DFT results

Compound, Space group, System, Theory, Remark, Result, experimental value
WMoS4, P-6m2, -, DFT-PBEsol, doubtful: it includes the strain energy of another functional's geometry, formation energy -0.95 eV/atom, -
NiPd3Zn, P4/nmm, "u: 6.7, double counting: fixed, kelvin: 600", PBEsol+DMFT at 600 K with U = 6.7 eV and a fixed double counting, -, "DMFT magnetic-ion character of the band-edge states (lesser of the two edge values, 0 if there is no gap or a broad band defines it) 0.0 %", -
2H-PbI2, -, -, r2SCAN+rVV10, -, lowest exciton binding energy including phonon screening 0.0546 eV; radius of the lowest excitonic state with phonon screening 12.7 Å; ħω_ph at 90% of cumulative ionic screening 15 meV; fraction of the lowest exciton's binding energy lost to lattice screening 50 %; binding energy of the direct exciton normalized to the energy of the highest-lying polar phonon modes 3.59, -
AlB2N2P, P3m1, -, DFT-PBEsol, -, bulk modulus B 201 GPa, -
TlSb, Fm-3m, "wavelength: 633, thickness: 10", DFT-PBEsol, -, minimum ħω_p over polarizations 9.00 eV; reflectivity at 633 nm 90 %; quasi-static Q_LSPR (−ε1/ε2) at 633 nm 2.91; L* 96; a* (redness/greenness) -1; b* 0.00, -
Cs2AuICl6, I4/mmm, -, r2SCAN+rVV10, -, calculated smallest direct gap 1.20 eV, -
NaCaYF6, P3, -, DFT (r2SCAN), -, volumetric mass density 4.05 g/cm3; formation energy ΔEcp relative to the most competing phases -6 meV per atom; cohesion energy 5.49 eV/atom, -
LuAgSe2, P-421m, "gap: HSE06, wavelength: 589, thickness: 500", r2SCAN with independent particles and HSE06's gap, -, IPA optical dielectric constant 7.66, -
La2MgTiO6, Pmma, -, DFT (r2SCAN), -, net magnetization 0.00 μB/atom, -
Mg2(H2PO2)3(OH), C2, -, DFT-PBE, -, formation energy -1.41 eV/atom, -
InAlAsSb, Pmm2, -, PET-OMat-S (machine-learned potential), -, polycrystalline shear modulus in the Voigt-Reuss-Hill approximation 26.21 GPa; Young's modulus (Voigt–Reuss–Hill average) 66.72 GPa; polycrystalline Poisson's ratio ν (Hill average) 0.273; Vickers hardness HV from an empirical formula 3.957 GPa; vL (polycrystal) 4.210 km/s; polycrystalline transverse sound velocity 2.353 km/s, -
WTeO5, P4, -, DFT (r2SCAN), -, net magnetization 0.00 μB/atom, -
NaNiRuB2, F222, -, DFT-PBE, -, atomic volume 13.4 Å³ per atom, -
CNI, R3m, -, r2SCAN+D4, -, volumetric mass density 3.27 g/cm3; formation energy ΔEcp relative to the most competing phases 595 meV per atom, -
LiMo4S8, P-6m2, -, DFT (r2SCAN), -, formation energy -0.95 eV/atom, -
LaNi2Sn2, P4/nmm, -, DFT (r2SCAN), -, volumetric mass density 8.07 g/cm3; formation energy ΔEcp relative to the most competing phases -14 meV per atom; cohesion energy 4.53 eV/atom; DOS at the Fermi level 0.63 per eV per atom, -
K3Ag3As2, R-3m, temperature: 300, "Boltzmann equation in PET-MAD, on a structure that the potential relaxed and DFT didn't", -, "off-diagonal fraction κOD/κL at 300 K (phonon Boltzmann transport, MLFF) 20 %; relative contribution of four-phonon processes to the scattering of heat-carrying modes at 300 K, from the Boltzmann transport equation with a machine-learned potential 15 %; κ-weighted median phonon MFP (MLIP, BTE, 300 K) 6.8 nm", -
L12 TiPt3, -, -, DFT-PBEsol, without LO-TO splitting, highest Γ-point phonon frequency 177 cm-1, -
Ti2NH2, P-3m1, -, DFT (r2SCAN), -, calculated band gap Eg 0.00 eV, -
SiO2N, Fdd2, -, GW (G0W0 from r2SCAN), -, calculated band gap Eg 10.81 eV, -
CsCl-type CoAl, -, "(001)-plane biaxial strain: +1.6%, cell clamped out of plane", DFT-PBEsol, -, phonon-limited basal-plane resistivity at 300 K 4.264 micro-ohm cm; ρph(300 K) along c 4.430 micro-ohm cm; EPC constant λ 0.069; conduction-electron mean free path at 300 K 57.30 nm, unstrained CoAl (Pm-3m): resistivity 14 μΩ cm (295 K); unstrained CoAl (Pm-3m): resistivity 16.6 μΩ cm
NaZn3, Pm-3m, -, PBE+D3(BJ), -, lowest Γ-point phonon frequency excluding acoustic modes (imaginary reported as negative) 83.65 cm-1, -
TaNbO5, Cm, "(001) biaxial strain, ε = -0.75%", DFT (r2SCAN), -, hole effective mass (harmonic mean over directions) 1.266 mₑ; E(ε) − E(0) 0.948 meV per atom; average in-plane stress (tensile positive) -1.369 GPa, -
Cd(OH)2, Pmn2_1, -, "r2SCAN+D4, harmonic", -, "r2SCAN-calculated lowest optical vibrational frequency at Γ (minus sign for imaginary modes) 48 cm-1; r2SCAN maximum zone-center phonon frequency without the nonanalytic correction 3709 cm-1; min. cell-doubling phonon freq. (r2SCAN, imaginary as negative) 31 cm-1; softest unstable phonon frequency calculated with the r2SCAN functional (negative, or 0 if there is none) 0 cm-1; highest phonon frequency calculated with r2SCAN 3709 cm-1; phonon DOS centroid (r2SCAN) 834 cm-1", "Cd(OH)2 (P-3m1): highest zone-centre phonon 3607 cm⁻¹ (powder, infrared absorption)"